Calculated properties

Within DFT (r2SCAN), Ag6SeO6 (R-3) (-1% (11-20) biaxial strain) is found to have a calculated E_gap of 0.2 eV.

Pd2BaAs2 (C2/m) (external pressure of 3 GPa) was studied in optPBE-vdW, where its calculated E_gap equals 0.0 eV. In the lab, Pd2BaAs2 (P4/mmm) at ambient pressure shows a band gap of 0 eV (a metal, no gap).

A random alloy of RuSi0.75Ge0.25 (P2_13) was studied in hybrid DFT (HSE06), where its calculated E_gap equals 0.7 eV.

Within DFT (r2SCAN), Ir4CoV4 (I4/mmm) is found to have a calculated E_gap of 0.0 eV.

Within LC-ωPBE, molybdenum trifluoride (C2/m) is found to have a calculated E_gap of 5.9 eV.

Within hybrid DFT (HSE06), Ag24S8ClF7 (R3) is found to have a calculated E_gap of 1.6 eV.

C9H11NO3 (P1) (external pressure of 1 GPa) was studied in HSE06+D3(BJ), where its calculated E_gap equals 4.6 eV.

The (010) surface plane of Ge9C (Cm) (7.7-Å-thick slab) was studied in DFT (r2SCAN), where its calculated E_gap equals 0.2 eV.